## Mn4Ta2O9 (P-3c1, Z = 2, synchrotron powder X-ray diffraction)
Lab-measured results
unit cell volume: 353.5 Å³, or 11.78 Å³ per atom

## CuMnSb (C1_b half-Heusler, F-43m, Z = 4, 298 K)
Lab-measured results
unit cell volume: 226.4 Å³, or 18.87 Å³ per atom

## Hf (hcp (A3), P63/mmc, 2 atoms per cell, 293 K)
Lab-measured results
unit cell volume: 44.41 Å³, or 22.20 Å³ per atom

## LaBi3 (Pm-3m, Z = 1)
Lab-measured results
unit cell volume: 124.3 Å³, or 31.06 Å³ per atom

## C7H12N2O2 (P-1, 46 atoms per cell, 100 K, diffraction)
Lab-measured results
unit cell volume: 381.5 Å³, or 8.29 Å³ per atom

## Ag5SbS4 (Cmc21, Z = 4, single crystal, 293 K, single-crystal X-ray diffraction)
Lab-measured results
unit cell volume: 832.1 Å³, or 20.80 Å³ per atom

## ZrNi2 (Fd-3m, Z = 8, diffraction)
Lab-measured results
unit cell volume: 332.1 Å³, or 13.84 Å³ per atom

## KGaF4 (Pnma, 48 atoms per cell, diffraction)
Lab-measured results
unit cell volume: 698.9 Å³, or 14.56 Å³ per atom

## Co2MnSn (L2_1 Heusler, Fm-3m, 16 atoms per cell, bulk)
Lab-measured results
unit cell volume: 216 Å³, or 13.50 Å³ per atom

## CeAs (B1, Fm-3m, Z = 4)
Lab-measured results
unit cell volume: 224.9 Å³, or 28.12 Å³ per atom

## HoIn3 (Pm-3m, 4 atoms per cell, diffraction)
Lab-measured results
unit cell volume: 95.64 Å³, or 23.91 Å³ per atom

## Sr2MgSi2O7 (P-421m, Z = 2, 295 K, powder XRD)
Lab-measured results
unit cell volume: 331.4 Å³, or 13.81 Å³ per atom